Simulation summary

triclinic C<sub>10</sub>H<sub>11</sub>BrN<sub>4</sub> (#2) by DFT-HSE06 → computed E<sub>g</sub> (direct) 4.41 eV, computed band gap with SOC 4.31 eV
rhombohedral HgGa<sub>4</sub>Sb<sub>4</sub>Te (#160) by DFT-HSE06 → computed E<sub>g</sub> (direct) 0.45 eV, crystal density 6.04 g cm⁻³, formation energy ΔE<sub>cp</sub> relative to the most competing phases 7 meV atom⁻¹
monoclinic Ag<sub>2</sub>GeF<sub>7</sub> (#15) by DFT-HSE06 → computed E<sub>g</sub> (direct) 1.45 eV
C7H5MnNO5 (P21/c) by DFT-HSE06 → computed E<sub>g</sub> (direct) 3.31 eV
monoclinic potassium cobalt palladium oxide (K<sub>2</sub>Co<sub>2</sub>PdO<sub>6</sub>) (#12) by DFT-HSE06 → computed E<sub>g</sub> (direct) 3.62 eV, computed band gap with SOC 3.49 eV
tetragonal magnesium palladium selenide (MgPdSe<sub>2</sub>) (#131) by DFT-HSE06 → computed E<sub>g</sub> (direct) 2.04 eV, computed band gap with SOC 1.18 eV
monoclinic barium strontium uranium oxide (Ba<sub>2</sub>SrUO<sub>6</sub>) (#14) by DFT-HSE06 → computed E<sub>g</sub> (direct) 4.20 eV, computed band gap with SOC 3.82 eV, computed direct band gap with SOC 3.84 eV
rhombohedral MgTe (magnesium telluride) (#160) by GW (G0W0 from r²SCAN) → computed E<sub>g</sub> (direct) 4.15 eV, quasiparticle renormalization factor Z at the VBM 0.79, quasiparticle renormalization factor Z at the CBM 0.81, computed band gap with SOC 3.89 eV, computed direct band gap with SOC 3.89 eV [experimental value: MgTe (F-43m): band gap = 3.6 eV; MgTe (phase not stated): band gap = 3.49 eV]
orthorhombic strontium chromium oxide (Sr<sub>3</sub>CrO<sub>6</sub>) (#36) by DFT-HSE06 → computed E<sub>g</sub> (direct) 1.28 eV, computed band gap with SOC 1.27 eV
monoclinic Rb<sub>2</sub>(NH<sub>3</sub>)<sub>2</sub>C<sub>2</sub> (#12) by DFT-r2SCAN → computed E<sub>g</sub> (direct) 4.26 eV
triclinic Sm<sub>2</sub>As<sub>4</sub>O<sub>9</sub> (#2) by DFT-HSE06 (remark: 4f levels left out) → computed E<sub>g</sub> (direct) 4.47 eV
C8H12N2O3 (P-1) by DFT-HSE06 → computed E<sub>g</sub> (direct) 4.23 eV, computed band gap with SOC 4.11 eV
Ag2ZrF6 (P21/c) by DFT-HSE06 → computed E<sub>g</sub> (direct) 4.53 eV, computed band gap with SOC 4.40 eV
orthorhombic lanthanum dysprosium aluminum oxide (LaDyAl<sub>2</sub>O<sub>6</sub>) (#31) by DFT-HSE06 (remark: 4f levels left out) → computed E<sub>g</sub> (direct) 6.29 eV
NaPaCl5 (C2/c) by DFT-HSE06 → computed E<sub>g</sub> (direct) 3.32 eV
Cr2(PO4)Br (P21/c) by DFT-HSE06 → computed E<sub>g</sub> (direct) 3.58 eV
BiNi2TiO6 (C2) by r²SCAN+U+rVV10 → computed E<sub>g</sub> (direct) 0.47 eV
tetragonal TlHCl<sub>2</sub> (#140) by r²SCAN+rVV10 → computed E<sub>g</sub> (direct) 3.03 eV, computed band gap with SOC 2.76 eV
high-pressure clinoenstatite (magnesium metasilicate) (#15) by DFT-HSE06 → computed E<sub>g</sub> (direct) 6.78 eV, computed band gap with SOC 6.64 eV [experimental value: MgSiO3 (enstatite, Pbca): band gap = 8.8 eV (300 K, normal-incidence specular reflectance)]
LiNbO3-type zinc metastannate by DFT-HSE06 → computed E<sub>g</sub> (direct) 3.20 eV, crystal density 6.87 g cm⁻³, formation energy ΔE<sub>cp</sub> relative to the most competing phases 42 meV atom⁻¹ [experimental value: band gap = 3.4 eV]
orthorhombic barium rhenium oxide (Ba<sub>3</sub>Re<sub>2</sub>O<sub>7</sub>) (#63) by DFT-HSE06 → computed E<sub>g</sub> (direct) 2.11 eV, crystal density 8.58 g cm⁻³, formation energy ΔE<sub>cp</sub> relative to the most competing phases 47 meV atom⁻¹
cubic magnesium hafnium oxide (Mg<sub>6</sub>HfO<sub>8</sub>) (#225) by DFT-HSE06 → computed E<sub>g</sub> (direct) 6.23 eV, computed band gap with SOC 6.14 eV, computed direct band gap with SOC 6.17 eV
monoclinic potassium neptunium tin selenide (K<sub>2</sub>NpSnSe<sub>4</sub>) (#10) by DFT-HSE06 → computed E<sub>g</sub> (direct) 1.10 eV
orthorhombic AgFe<sub>2</sub>OF<sub>5</sub> (#51) by r²SCAN+U → computed E<sub>g</sub> (direct) 2.04 eV
cubic CsRbTlAsTe<sub>3</sub> (#198) by DFT-HSE06 → computed E<sub>g</sub> (direct) 1.86 eV
monoclinic cesium neptunium vanadium selenide (Cs<sub>2</sub>Np<sub>2</sub>VSe<sub>6</sub>) (#12) by r²SCAN+rVV10 → computed E<sub>g</sub> (direct) 0.42 eV, computed band gap with SOC 0.36 eV
triclinic C<sub>6</sub>H<sub>12</sub>N<sub>2</sub>O<sub>8</sub>S<sub>2</sub> (#2) by DFT-HSE06 → computed E<sub>g</sub> (direct) 5.47 eV, computed band gap with SOC 5.47 eV
monoclinic C<sub>7</sub>H<sub>16</sub>N<sub>2</sub>O<sub>4</sub> (#4) by DFT-HSE06 → computed E<sub>g</sub> (direct) 6.33 eV, computed band gap with SOC 6.28 eV
triclinic C<sub>11</sub>H<sub>8</sub>ClN<sub>5</sub>O<sub>7</sub> (#2) by DFT-HSE06 → computed E<sub>g</sub> (direct) 2.47 eV, computed band gap with SOC 2.47 eV
triclinic C<sub>15</sub>H<sub>7</sub>F<sub>3</sub>N<sub>2</sub>OS (#2) by DFT-HSE06 → computed E<sub>g</sub> (direct) 3.72 eV, computed band gap with SOC 3.70 eV
triclinic Zn<sub>2</sub>Te<sub>2</sub>O<sub>7</sub> (#1) by DFT-HSE06 → computed E<sub>g</sub> (direct) 3.30 eV, computed band gap with SOC 3.17 eV, computed direct band gap with SOC 3.30 eV
rhombohedral rubidium cerium protactinium telluride (Rb<sub>3</sub>Ce<sub>3</sub>PaTe<sub>8</sub>) (#166) by DFT-HSE06 → computed E<sub>g</sub> (direct) 2.17 eV